composition, source, unit cell volume [Å³]
"YbInAu2 (Fm-3m, 16 atoms per cell)", measured, 322.8
"La2Ni7 (Ce2Ni7 type, P63/mmc, 36 atoms per cell, single crystal, 293 K, single-crystal X-ray diffraction)", measured, 547.9
"NbSi2 (C40, P6222, Z = 3)", measured, 130.7
"Ni2FeS4 (D7_2, Fd-3m, Z = 8)", measured, 843.9
"ZnSe (zincblende, F-43m, Z = 4, 298 K)", measured, 180.6
"Sb2Tl7 (cubic, Im-3m, Z = 6)", measured, 1566
"MgCl2 (R-3m, hexagonal axes, 9 atoms per cell)", measured, 203.3
"Mo15Se19 (R-3c, hexagonal axes, 204 atoms per cell, diffraction)", measured, 4597